Computed values

r²SCAN predicts that NaLa(SeO₃)₂ [P2₁/c] has a mean electron mass of 1.70 m_e. r²SCAN gives AgScSeS [R3m] a mean electron mass of 1.22 m_e. r²SCAN predicts that Zn₂InSbO₆ [C2/c] has a mean electron mass of 0.27 m_e. GGA-PBEsol predicts that RaSnF₆ [R3̄] has a mean electron mass of 0.55 m_e. r²SCAN gives In₂BrCl [Pmmn] (2 + 2 superlattice) (remark: doubtful) a mean electron mass of 0.27 m_e. r²SCAN predicts that Ba₄Ru₃TaO₁₂ [R3̄m] has a mean electron mass of 6.70 m_e. HSE predicts that Rb₂InH₅ [I4mm] has a mean electron mass of 0.72 m_e. r²SCAN+U+rVV10 gives K3HgMn2Cl9 [P-3m1] a mean electron mass of 0.39 m_e. r²SCAN+rVV10 gives Rb₃PrPm₂S₆ [C2/m] a mean electron mass of 0.56 m_e. r²SCAN gives Mg₂Cd₂ZnTe₅ [Imm2] a mean electron mass of 0.15 m_e. vdW-DF2 gives 4H-zinc sulphide [P6₃mc] (+1.8% shear strain between [0001] and [1-100]) a mean electron mass of 0.14 m_e. When unstrained ZnS (F-43m) is measured, the electron mass is 0.2 m_e (infrared cyclotron resonance in pulsed fields). r²SCAN+rVV10 predicts that 12R-PbI2 [R-3m] has a mean electron mass of 0.39 m_e. r²SCAN+rVV10 predicts that germanium selenide [I4/m] has a mean electron mass of 0.34 m_e. r²SCAN predicts that Ti2Pt2GaSb [I-42d] has a mean electron mass of 0.81 m_e. r²SCAN+rVV10 gives Cs₂TiP₂ [Ibam] a mean electron mass of 1.10 m_e. r²SCAN predicts that Na2CuGaF7 [C2/c] has a mean electron mass of 18.00 m_e.